Fe3Co (Cmcm) by r²SCAN with spin–orbit coupling → spin magnetisation 2.48 T [experiment: Fe3Co (phase not stated): saturation magnetisation = 2.504 T (298 K)]
ordered In<sub>0.5</sub>Al<sub>0.5</sub>Sb (P-4m2), electron trapped by its own lattice distortion by r²SCAN+rVV10 (remark: no self-trapped carrier was found) → E<sub>ST</sub> 0.00 eV
ordered Zr<sub>0.8</sub>Ti<sub>0.2</sub>Zn (P4/mmm) by r²SCAN → modulus of elasticity in shear 53.0 GPa, tensile modulus 138 GPa, Poisson's ratio ν 0.30, density 6.93 g/cm³, incompressibility K 114 GPa, Ranganathan–Ostoja-Starzewski anisotropy index 1.6
Co<sub>2</sub>Mn<sub>3</sub>O<sub>24</sub>P<sub>6</sub>Ti (P1) by r²SCAN+U → valence-band hole effective mass at an angle of 11° to the reciprocal axis c* 5.2 mₑ, hole mass 15° off [1−11] 20 mₑ, hole effective mass m<sub>h</sub>* at 23° from [100] 39 mₑ
CuNa<sub>5</sub>O<sub>2</sub>S (P4/mmm), electron carriers by HSE06 with spin–orbit coupling → maximum power factor per unit relaxation time (PF/τ) for Seebeck magnitudes ≥ 100 μV/K at 300 K 3.0 ×10¹⁰ W/(m K² s), maximum power factor per unit relaxation time (PF/τ) for Seebeck magnitudes ≥ 100 μV/K at 600 K 12 ×10¹⁰ W/(m K² s)
Tl (0001)–Sb<sub>2</sub>O<sub>3</sub> (100) interface by r²SCAN+rVV10 (remark: this method failed a lab check: a work of adhesion's change between two substrates) → separation work 0.230 J/m^2, work of adhesion (lesser of the work of separation and twice the metal surface energy) 0.226 J/m^2, Young–Dupré contact angle 121 °
O<sub>6</sub>OsRb<sub>2</sub>Tl<sub>3</sub> (C2/m) by HSE → largest absolute integrated magnetization in any Os atomic sphere 0.42 μ_B
ordered Ag<sub>3</sub>Ga<sub>0.5</sub>Al<sub>0.5</sub> (R-3) by r²SCAN → ε′(633 nm) -19, imaginary permittivity ε″ at 633 nm 15
Ba4InIr3O12 (C2/m), 193Ir Mössbauer spectrum by r²SCAN → site-averaged isomer shift δ<sub>IS</sub> (rel. to Ir metal) -0.65 mm/s
La2MgMnO6 (C2/m) by r²SCAN+U → T<sub>ord</sub> (mean field) 12 K, Curie–Weiss θ -20 K
AgAuIn<sub>2</sub>Pd<sub>2</sub>Zr<sub>2</sub> (P-4m2) by r²SCAN → position of the reflectivity dip 470 nm, reflectivity at the dip 39 %
AsBaH (P2<sub>1</sub>/m) by r²SCAN+rVV10 → volume 25.9 Å3/atom
AuBaBi<sub>2</sub>Pd (P2<sub>1</sub>/m) by r²SCAN+rVV10 → intraband plasma frequency 3.62 eV, rms Fermi velocity ⟨v_F²⟩^(1/2) 5.73 ×10⁵ m/s, ρλ 23.3 ×10⁻¹⁶ Ω m², lowest Drude plasma frequency 2.65 eV, largest principal value of ω<sub>p</sub> 4.18 eV, resistivity × MFP along the best axis 17.5 ×10⁻¹⁶ Ω m²
dicesium tin hexaiodide double perovskite by HSE → calculated energy band gap 0.77 eV
diamond (carbon), Al<sub>C</sub>–O<sub>C</sub> complex by HSE (remark: shallow levels aren't counted) → highest stable charge state 1 e, most negative stable charge state -2 e
zinc-blende BP (F-43m) by r²SCAN → electron DOS mass m<sub>de</sub> 1.4 mₑ, conduction band effective density of states N<sub>c</sub> at 300 K 4e+19 per cm³, energy separation to the next conduction band 0.39 eV, m<sub>h</sub> 0.35 mₑ, density-of-states mass m<sub>d</sub>* for holes 1.2 mₑ, N<sub>v</sub> at 300 K 3.3e+19 per cm³
IrNaSe<sub>2</sub> (P-3m1) by r²SCAN → volume 20.5 Å3/atom
AgLaOSe (100) surface (P4/nmm), film thickness 4.1 Å by vdW-DF2 → surface formation energy 0.66 J/m^2
InPuO4(OH)2 (P-1) by r²SCAN → effective mass m<sub>n</sub>* for electrons 9° away from [1−10] 5.8 mₑ, effective mass m<sub>n</sub>* for electrons 13° away from [11−1] 11 mₑ, effective electron mass at 3° to the c direction 12 mₑ
Al<sub>5</sub>BePdRh (P-6m2) by r²SCAN → modulus of elasticity in shear 76 GPa, tensile modulus 194 GPa
ordered MgSe<sub>0.5</sub>S<sub>0.5</sub> (R-3m), point defect Li<sub>Mg</sub>, defect formation energy minimized over growth conditions by r²SCAN with HSE06 band edges (remark: further charges may be stable) → E<sub>form</sub> (E<sub>F</sub> at midgap) -0.38 eV
AuCa (Cmcm) by r²SCAN → density of states within about 0.2 eV of the Fermi energy 0.504 states/eV per atom, Drude plasma energy ħω_p averaged over directions 4.082 eV, (ρλ)_avg over directions 18.69 10⁻¹⁶ Ω m²
AlNi<sub>5</sub> (Cmmm), [001] axis strained uniaxially by -4.5% by GGA-PBEsol → density of states within about 0.2 eV of the Fermi energy 1.134 states/eV per atom, near-E<sub>F</sub> spin polarization -41.54 %, largest atomic spin magnetic moment 0.299 μ_B, E<sub>strained</sub> − E<sub>unstrained</sub> 8.837 meV per atom, uniaxial stress σ (positive in tension) -5.435 GPa
Sn<sub>0.65</sub>In<sub>0.25</sub>Ga<sub>0.1</sub>O<sub>1.825</sub> glass by r²SCAN+rVV10 (remark: a learned potential made the glass) → density 6.60 g/cm³
K3CuC4N4 (R3c) by GGA-PBEsol (remark: without LO-TO splitting) → highest phonon wavenumber at q = 0 (without LO–TO splitting) 2100 cm⁻¹ [experiment: highest zone-centre phonon = 2094 cm⁻¹ (polarized infrared spectroscopy)]
NiSe<sub>3</sub>Ta (P2<sub>1</sub>/m) by r²SCAN+rVV10 → imaginary dielectric function ε<sub>2</sub> (interband only) at 3 eV 8.0, imaginary dielectric function ε<sub>2</sub> (interband only) at 5 eV 7.2
NbTi<sub>3</sub>Zn<sub>8</sub> (P3m1) by r²SCAN (remark: metallic, and in good metals electrons carry most of the heat) → bulk modulus divided by modulus of rigidity 1.58, compressional wave velocity 5.72 km/s, shear sound velocity 3.35 km/s, Debye sound velocity v<sub>D</sub> 3.71 km/s, T<sub>D</sub> 451 K, minimum lattice contribution to the thermal conductivity 1.1 W m⁻¹ K⁻¹
Ag<sub>2</sub>CdSe<sub>2</sub>SiTe<sub>2</sub> (Fmm2) by r²SCAN+rVV10 → F<sub>vib</sub>(50 K) 23 meV per atom, F<sub>vib</sub>(100 K) 15 meV per atom, F<sub>vib</sub>(200 K) -14 meV per atom, F<sub>vib</sub>(298 K) -54 meV per atom, F<sub>vib</sub>(600 K) -220 meV per atom, F<sub>vib</sub>(1000 K) -500 meV per atom
HfMn<sub>2</sub>Nb (110) surface (P4/mmm), film thickness 4.3 Å by r²SCAN → magnetic moment per atom 1.04 Bohr magnetons per atom
CdPbYb (P-62m) by r²SCAN → resistivity ρ<sub>a</sub> at T = 300 K 94 micro-ohm cm, ρ (I ∥ c) at 300 K 51 micro-ohm cm
Rb3LiNp2S6 (C2/m) by r²SCAN+rVV10 shifted to the HSE06 gap → calculated energy difference ΔE (absorption onset minus band gap) 0.01 eV, direct absorption edge (α = 10 μm⁻¹) 3.56 eV, α<sub>direct</sub> at λ = 589 nm 0.00 per μm, ideal solar cell efficiency η (thickness L = 0.5 μm, direct absorption) 11.3 %
CrMgSe<sub>2</sub> (P4/mmm) by r²SCAN → F<sub>vib</sub>(50 K) 29 meV per atom, F<sub>vib</sub>(100 K) 25 meV per atom, F<sub>vib</sub>(200 K) 5 meV per atom, F<sub>vib</sub>(298 K) -25 meV per atom, F<sub>vib</sub>(600 K) -162 meV per atom, F<sub>vib</sub>(1000 K) -404 meV per atom